First-principles data

Crystal, Symmetry, Case, Method, Volume [Å³ per atom], experimental value
Cs₂S₅O₁₆, P2₁, -, r²SCAN, 17, -
gallium(III) antimonide (GaSb), -, -2% biaxial strain in the (001) plane, mBEEF, 29, -
FeB-type hafnium monosilicide, -, -, revTPSS, 17, volume = 16.97 Å³/atom (diffraction)
FeSi₂P₃, Imm2, -, PBEsol, 17, -
Tl₃Cu₂Cl₄F₂, I4/mmm, -, r²SCAN, 24, -
K₂NaNbSe₄, I4̄2m, -, PBEsol, 29, -
UWN₄, P4/mmm, +1.5% biaxial strain in the (001) plane, PBEsol, 11, -
Sr₂AsBr, R3̄m, +1.2% biaxial strain in the (0001) plane, r²SCAN, 34, -
indium(II) selenide (InSe), Pnnm, -, PBEsol, 25, -
K3As, P63/mmc, -, r2SCAN+rVV10, 36, volume = 36.99 Å³/atom (diffraction)
KSn₃RuF₃, Pm3̄m, -, r2SCAN+rVV10, 18, -
Sr₁₁Ta₃O₁₈, P3̄, -, r²SCAN, 16, -
Li₃Al₂, R3̄m, -, r²SCAN, 16, -
Y6CoZn, I4/mmm, -, r²SCAN, 28, -
Sr₂CdAs₂, Cmc2₁, -, HSE06+D3, 27, "volume = 28.52 Å³/atom (150 K, diffraction)"
BaHBr, P4/nmm, -, r2SCAN+rVV10, 25, volume = 25.30 Å³/atom (diffraction)